First-principles data

| compound | symmetry | system | functional | remark | result | experiment |
|---|---|---|---|---|---|---|
| Ti3Al | P63/mmc | at 4.5 GPa | DFT-PBEsol | - | Hill-averaged shear modulus GH 64.95 GPa; aggregate Young's modulus Y (VRH) 168.4 GPa; C11 219.4 GPa; C12 106.7 GPa; C13 80.04 GPa; C33 271.3 GPa | Ti3Al (P63/mmc) at ambient pressure: shear modulus 59 GPa, C11 176.2 GPa, C12 89 GPa (single crystal, rectangular parallelepiped resonance), C13 62.6 GPa (single crystal, rectangular parallelepiped resonance), C33 218.7 GPa; Ti3Al (α2, P63/mmc) at ambient pressure: Young's modulus 145 GPa |
| BaBiO(BO3) | P21/m | - | DFT-r2SCAN | - | average volume per atom 17.1 Å³ per atom | - |
| NdIr2PtB2 | Cmmm | - | r2SCAN+rVV10 | - | spin polarization of the current (negative for minority spin) 0.0 %; square root of the Fermi-surface average of v_F² 6.96 10⁵ m/s; lowest plasma frequency ωp along any direction 3.32 eV; ρλ figure of merit 14.2 10⁻¹⁶ Ω m²; ρλ figure of merit along the optimum axis 7.7 10⁻¹⁶ Ω m²; resistivity × electron MFP, worst axis 29.6 10⁻¹⁶ Ω m² | - |
| PtNaSi | #62 | - | r2SCAN+rVV10 | - | ρ 8.12 g cm⁻³; ΔE vs. competing phases 3 meV atom⁻¹; E_coh 4.61 eV/atom; Fermi-level density of states 0.26 per eV per atom | - |
| Rb4Te2O3 | #156 | - | DFT-HSE06 | - | computed energy band gap 3.50 eV | - |
| Mg2Hg2SF6 | Fd-3m | - | DFT-r2SCAN | - | computed energy band gap 3.22 eV | - |
| VSSe | - | sheet, two monolayers in the same orientation, selenium above sulfur | revPBE | - | density of states N(E) averaged over approximately EF ± 0.2 eV 0.493 states/eV per atom; spin polarisation in the vicinity of the Fermi level -2.26 %; largest on-site spin moment 0.765 μ_B | - |
| L12 SnPt3 | #221 | - | SCAN | - | density of states N(E) averaged over approximately EF ± 0.2 eV 0.289 states/eV per atom; average vF 3.386 10⁵ m/s | - |
| AlGeVO6 | #5 | - | DFT-r2SCAN | - | ρ 2.53 g cm⁻³; E_coh 5.68 eV/atom | - |
| CdPo | #216 | - | DFT-r2SCAN | - | average volume per atom 38.5 Å³ per atom | volume 37.01 Å³/atom (diffraction) |
| Na5O2Cl | I4/mcm | - | r2SCAN+rVV10 | - | net spin moment 0.00 μ_B/atom | - |
| ZrAlO2N | #156 | - | rev-vdW-DF2 | - | exfoliation energy (E_exf) 30.7 meV/Å² | - |
| Cs3BN2 | #15 | - | r2SCAN+rVV10 | - | ρ 4.90 g cm⁻³; ΔE vs. competing phases 11 meV atom⁻¹; E_coh 3.61 eV/atom | - |
| blue gold (In2Au) | - | +2% (111) biaxial strain | DFT-PBEsol | - | average volume per atom 23.9 Å³ per atom | unstrained In2Au (Fm-3m): volume 22.91 Å³/atom (diffraction) |
| AlNaO2 | #227 | gap: own, wavelength: 800, thickness: 500 | r2SCAN with independent particles and r2SCAN's gap, where absorption reaches 1 per μm | - | photon energy at α = 1 × 10⁴ cm⁻¹ 3.47 eV | - |
| Pb2Pt | #225 | - | DFT-r2SCAN | - | E_form -0.23 eV/atom | - |
| MgLi5Si2 | #115 | - | DFT-r2SCAN | - | average volume per atom 15.3 Å³ per atom | - |
| NbPO5 | P4/nmm | As substituting for P, 1 in 4 | DFT-r2SCAN | doubtful: it includes the strain energy of another functional's geometry | substitution energy E_sub 4.40 eV | - |
| LuTl2NaF6 | #12 | - | DFT-HSE06 | - | E_form -2.98 eV/atom | - |
| CrMnGeO6 | #38 | - | r2SCAN+U | - | ρ 5.43 g cm⁻³; ΔE vs. competing phases 13 meV atom⁻¹; Fermi-level density of states 0.12 per eV per atom | - |
| A15 RhV3 | - | - | DFT-PBE | - | net spin moment 0.00 μ_B/atom | - |
| Ti2RaAs2O | #123 | - | DFT-r2SCAN | - | ρ 6.49 g cm⁻³; ΔE vs. competing phases -53 meV atom⁻¹; E_coh 5.01 eV/atom; Fermi-level density of states 0.08 per eV per atom | - |
| NiZr2As2 | #187 | - | DFT-PBEsol | - | average volume per atom 17.6 Å³ per atom | - |
| IrTiO4 | #65 | - | SevenNet-l3i5 (machine-learned potential) | - | lowest zone-center optical phonon frequency (negative if imaginary) 104.0 cm^-1 | - |
| K3Tl3As2 | R32 | - | r2SCAN+rVV10 | - | E_form -0.25 eV/atom | - |
| PdK2Te2 | #71 | - | optB86b-vdW | - | net spin moment 0.00 μ_B/atom | - |
| MgS2 | #205 | - | DFT-PBEsol | - | average linear CTE at 300 K from full quasi-harmonic PBEsol calculations 11.9 10⁻⁶/K; fraction of the positive thermal expansion canceled by negative-Grüneisen modes at 300 K (PBEsol) 0.0 % | - |
| CdHgSiTe4 | #7 | - | G0W0 from r2SCAN | - | lowest direct QP gap from one-shot GW starting from r2SCAN 1.92 eV; minimum direct gap minus fundamental gap from G0W0 on top of r2SCAN 0.00 eV | - |
| ZnMoO4·H2O | #2 | - | DFT-HSE06 | - | computed min. direct gap 5.30 eV | - |
| 2H-SiC | #186 | under 20 GPa | DFT-PBEsol | - | average volume per atom 9.6 Å³ per atom | SiC (P63mc) at ambient pressure: volume 10.34 Å³/atom (diffraction) |
| ThY2SbO4 | #123 | - | r2SCAN+rVV10 | - | minimum ħω_p over polarizations 0.07 eV; solar absorptivity of a planar surface 55 %; −ε1/ε2 at 633 nm 0.00; reflectance at 633 nm 37 % | - |
| ZnCo7 | #229 | - | DFT-r2SCAN | - | average volume per atom 11.2 Å³ per atom | - |